Calculations on lanthanum phosphate (LaPO4) (space group P6_222) with r2SCAN+rVV10 yield a formation energy per atom of -3.3 eV/atom. In experiments on LaPO4 (P21/c), the formation enthalpy is -1994 kJ/mol, or -3.445 eV/atom (powder, 298 K, oxide melt solution calorimetry).
With r2SCAN+rVV10, we obtain for zinc oxide (ZnO) (space group P4/nmm) a magnetization M of 0.0 μ_B/atom. In experiments on ZnO (P63mc), the saturation moment per atom is 0.0045 μB (298 K, defect-induced, 480 nm sputtered oxygen-tuned film; thicker films diamagnetic, SQUID magnetometry).
With PET-OMAD-S (machine-learned potential), we obtain for L12 AgAu3 (space group Pm-3m) a formation energy per atom of 0.0 eV/atom.
Calculations on PdAuPb4Sb4 (space group C222) (on the lattice of PdAuSn4Sb4) with PBEsol yield a DOS within ~0.2 eV of E_F of 0.475 states/eV per atom.
With GW (G0W0@PBE), we obtain for zincblende aluminum phosphide (space group F-43m) a calculated E_gap of 2.2 eV. In the lab, it shows a band gap of 2.42 eV (cubic).
Calculations on lithium aluminum disulfide (LiAlS2) (space group P4_12_12) with r2SCANh yield a formation energy per atom of -1.5 eV/atom.
With r2SCAN, we obtain for LaMnSiN3 (space group Cm) a calculated E_g^dir of 1.53 eV.
Calculations on Ti5B4N3 (space group P-3m1) with r2SCAN yield a V/N of 9 Å³ per atom.
With r2SCAN, we obtain for Ir3Sn2S2 (space group R-3m) (remark: without LO-TO splitting) a highest optical phonon frequency at Γ of 440 1/cm.
With PBEsol, we obtain for Cd incorporated on the Al sublattice (CdAl) in MnFe2Al (space group Immm) (under +0.75% of biaxial strain in the (100) plane ({110} on the underlying cubic axes), 1 in 8) (remark: doubtful: the moment doesn't fit the electron count, so bands are partly filled on this k-mesh) a net spin magnetic moment per cell of 0.702 μB and a largest on-site spin moment of 2.170 μB.
Calculations on a sheet of CdI2-type hafnium diselenide (2 layers) with PBE+D3(BJ) yield a cleaving energy of 0.5 J/m2.
Calculations on NaLi2Sb (space group Fm-3m) with HSE06 yield a calculated E_g^dir of 2.41 eV.
Calculations on Na2AgSb (space group Cmcm) with r2SCAN+rVV10 yield a formation energy per atom of -0.4 eV/atom.
Calculations on Ca6MgPt3 (space group P6_3mc) with PBE yield a ρ of 5.14 g cm⁻³, a decomposition energy (negative if stable) of 49 meV/atom, an E_coh per atom of 3.65 eV/atom and a density of states at the Fermi level of 0.52 per eV per atom.
With r2SCAN, we obtain for Li5In4 (space group P-3m1) a ρ of 4.72 g cm⁻³, a decomposition energy (negative if stable) of -9 meV/atom, an E_coh per atom of 2.32 eV/atom and a density of states at the Fermi level of 0.15 per eV per atom.
With r2SCAN+U+rVV10, we obtain for Cs2Cr2Cl5F (space group Cc) a ρ of 3.60 g cm⁻³ and a decomposition energy (negative if stable) of 20 meV/atom.